Crystal & Symmetry & System & observed & Theory & Remark & Result \\
\hline
tetragonal AuSrTeF & P4/nmm, no. 129 & - & - & LDA & - & theoretical minimum direct energy gap 0.521 eV \\
CaMn6Sn6 & P6/mmm & - & - & r2SCAN & - & K$_0$ 60 GPa \\
amorphous Ga37Sn37Zn26 oxide & - & - & - & r2SCAN with HSE06's shift & a learned potential made the glass & n(633 nm) 2.003 \\
In0.125Al0.6875Ga0.1875N/In0.125Ga0.875N on GaN(0001) & - & - & - & HSE06 + spin-orbit coupling & - & conduction band lineup (second layer measured from the first layer) -0.690 eV; theoretical energy gap of the second layer 2.75 eV \\
K3Cu3Th2S7 & Cmcm & - & optical gap 2.49 eV (at an unstated temperature, by optical spectroscopy) & rev-vdW-DF2 & - & theoretical E$_g$ (direct) 1.39 eV \\
tetragonal GeTe$_2$ & I-42d, no. 122 & - & GeTe2 (cubic): optical gap 0.7 eV (film, annealed at 200 °C, crystallised, some Te-Te bonds, Tauc plot) & r2SCAN + spin-orbit coupling & - & r²SCAN energy gap with spin-orbit interaction 0.25 eV \\
RaHfS3 & Pm-3m & - & - & r2SCAN+rVV10 & - & C11 169 GPa; C12 41.2 GPa; C44 43.2 GPa \\
cubic Mg$_2$YCa & Fm-3m, no. 225 & - & - & r2SCAN & - & Im ε$_{inter}$ at ħω = 3 eV 6.5; Im ε$_{inter}$ at ħω = 5 eV 3.3 \\
orthorhombic Pd$_3$Te$_2$ & Cmcm, no. 63 & - & - & PBEsol + spin-orbit coupling & - & highest phonon energy ħω_max 24 meV \\
Ca3Hf5C5O3 & P4/mmm & - & - & r2SCAN & - & K$_0$ 180 GPa \\
aluminum(110)–antimonene monolayer interface & - & - & - & r2SCAN+rVV10 & - & unrelaxed work of adhesion 0.741 J/m²; interface distance d 2.50 Å; work function Φ of the contact 4.19 eV \\
monoclinic MnCuP$_2$O$_7$ & C2, no. 5 & - & - & r2SCAN+U & - & mean combined spin moment of each Cu atom and the polarization it induces 0.90 Bohr magnetons; mean combined spin moment of each Mn atom and the polarization it induces 4.9 Bohr magnetons \\
triclinic Ga$_2$In$_4$As$_3$PSb$_2$ & P1, no. 1 & - & - & r2SCAN & - & mass per unit volume 5.424 g cm⁻³; mean NN distance 2.529 Å; length of lattice vector a 7.431 Å; b-axis length 7.439 Å; length of lattice vector c 7.439 Å; average distance between As and its 4 nearest neighbours 2.591 Å \\
WMoSSe3 & Pmc21 & sheet, 2 layers & - & r2SCAN+D3(BJ) & - & energy of cleavage 0.5 J/m² \\
Ba2Pd4In3Sb & P-4m2 & - & - & r2SCAN & - & L* value 84; CIELAB a* -1; CIELAB b* 20; C* value in CIELAB color space 20 \\
P63/mmc InGaO3(10-12) on Fm-3m BaS(100) & - & - & - & r2SCAN+rVV10 with HSE06 band edges & - & valence band lineup (film measured from the substrate) -2.59 eV; conduction band lineup (film measured from the substrate) -2.36 eV \\
monoclinic Ru$_2$Cr & C2/m, no. 12 & (100) surface plane, slab thickness = 9.3 Å & - & MACE-MPA-0 (machine-learned potential) & - & surface energy γ 2.9 J/m² \\
tetragonal ZnTe & P4$_2$/mnm, no. 136 & - & ZnTe (F-43m): volume 28.08 Å³/atom (diffraction) & PBEsol & - & V/N 30 Å³ per atom \\
monoclinic BiSmK$_2$Se$_4$ & P2/m, no. 10 & - & - & r2SCAN+rVV10 & 4f levels left out & formation energy relative to the convex hull 0.0 meV atom⁻¹; mass per unit volume 5.25 g cm⁻³; E$_{form}$ (SOC) -1.453 eV atom⁻¹ \\
monoclinic Na$_2$CrO$_4$·4H$_2$O & P2$_1$/c, no. 14 & (011) surface plane, H termination above a half-occupied layer of O, a half-occupied layer of O, H, NaH$_2$ and OH$_2$, from the bulk band edges & - & r2SCAN & - & surface ionization potential (IP) 7.2 eV \\
cubic IrRhTiHf & F-43m, no. 216 & - & - & r2SCAN & - & hafnium 5d occupation number per atom 3.0; barycentre of the filled part of the Hf 5d band referenced to the Fermi energy -3.72 eV; titanium 3d occupation number per atom 2.7; barycentre of the filled part of the Ti 3d band referenced to the Fermi energy -2.82 eV; rhodium 4d occupation number per atom 8.4; barycentre of the filled part of the Rh 4d band referenced to the Fermi energy -3.36 eV \\
tetragonal CuNbZr & P4/nmm, no. 129 & - & - & r2SCAN+DMFT at 600 K with a fixed double counting & - & DMFT magnetic-ion character of the band-edge states (lesser of the two edge values, 0 if there is no gap or a broad band defines it) 0.00 % \\
double perovskite La$_2$LiSbO$_6$ & - & - & - & r2SCAN & - & modulus of rigidity 58 GPa; elastic modulus (E) 144 GPa \\
trigonal Bi$_2$PdNi & P-3m1, no. 164 & - & - & r2SCAN & - & magnitude of the Pd quadrupole coupling constant 90.5 MHz; maximum palladium nuclear quadrupole resonance (NQR) frequency 27.2 MHz; principal EFG component V$_{zz}$ at the Bi site 11.6 ×10²¹ V/m²; EFG asymmetry parameter η at the Bi site 0.00; magnitude of the Bi quadrupole coupling constant 118 MHz; maximum bismuth nuclear quadrupole resonance (NQR) frequency 19.7 MHz \\
monoclinic Mn$_2$Sr$_2$BaSi$_4$O$_{14}$ & C2, no. 5 & - & - & r2SCAN+U and HSE06 & signs depend on the cell's orientation & piezoelectric constant e$_{14}$ -0.02 C/m²; piezoelectric constant e$_{16}$ 0.35 C/m²; piezoelectric constant e$_{21}$ 0.34 C/m²; piezoelectric constant e$_{22}$ -0.15 C/m²; piezoelectric constant e$_{23}$ 0.11 C/m²; piezoelectric constant e$_{25}$ -0.09 C/m² \\
tetragonal AlLiO$_2$ & I-42d, no. 122 & lattice fixed to that of LiGaO$_2$ & unstrained AlLiO2 (orthorhombic, Pna21): refractive index 1.604 (at 589 nm, least principal value) & PBEsol & - & frequency of the lowest Γ-point optical mode (negative values denote imaginary frequencies) 274.1 cm⁻¹; one-third of the trace of the high-frequency dielectric tensor 2.859; long-wavelength index of refraction (isotropic average) 1.691; signed birefringence (n$_ε$ − n$_ω$) 0.023 \\
In5C3N & P63mc & +1.5% biaxial strain in the (10-10) plane & - & PET-OMAD-S (machine-learned potential) & - & V/N 17 Å³ per atom \\
Ba2MgIn3 & Cm & - & - & PET-MAD-S 1.6 (machine-learned potential) & - & Voigt–Reuss–Hill shear modulus 21.53 GPa; Hill Young's modulus E$_H$ 52.40 GPa; Poisson's ratio (Hill) 0.217; aggregate compressional wave velocity V$_P$ 3.314 km s⁻¹; speed of sound (shear waves, polycrystal) 1.993 km s⁻¹; elastic Debye temperature θ$_D$ 204.9 K \\
BaCuSeF & P4/nmm & F vacancy, in the growth that favours it most & - & r2SCAN with HSE06 band edges & - & ΔE$_f$(q = +1) with the Fermi energy at the VBM 0.69 eV; ΔE$_f$(q = 0) with the Fermi energy at the VBM 2.36 eV \\
tetragonal ZnCoMn$_2$ & P4mm, no. 99 & at 5 GPa & - & PET-OMat-S (machine-learned potential) & - & V/N 11 Å³ per atom \\
rhombohedral As$_2$Se$_3$ & R-3m, no. 166 & under biaxial strain of +3.6% in the (0001) plane, other dimensions fixed & unstrained As2Se3 (amorphous): optical gap 1.77 eV & optPBE-vdW & - & theoretical band gap 0.2 eV \\
trigonal Al$_2$Au$_2$Ni$_2$TaZr & P3m1, no. 156 & - & - & MS-PBEl & - & ΔE$_f$ -0.5 eV atom⁻¹ \\